Crystal; Symmetry; Theory; Predicted energy of the 5d–4f luminescence of Ce³⁺ [eV]
Gd4O7BCl; P2_1/c; an estimate of Ce³⁺'s light (PBEsol ΔSCF and a learned potential's force constants, scaled to measurement); 2.97
Y2O6S; C2/c; an estimate of Ce³⁺'s light (PBEsol ΔSCF and a learned potential's force constants, scaled to measurement); 3.61
NbZrSr2Rb4O7N; Pc; an estimate of Ce³⁺'s light (r2SCAN+U ΔSCF and a learned potential's force constants, scaled to measurement); 1.78
YLaB2O6; P-1; an estimate of Ce³⁺'s light (PBEsol ΔSCF and a learned potential's force constants, scaled to measurement); 3.31